DFT results

Crystal  Symmetry  Theory  V/N [Å³/atom]  expt.
AgAu intermetallic  P3m1, no. 156  PBEsol  17  -
rock-salt LaAs  -  r2SCAN  30  volume 29.09 Å³/atom (diffraction)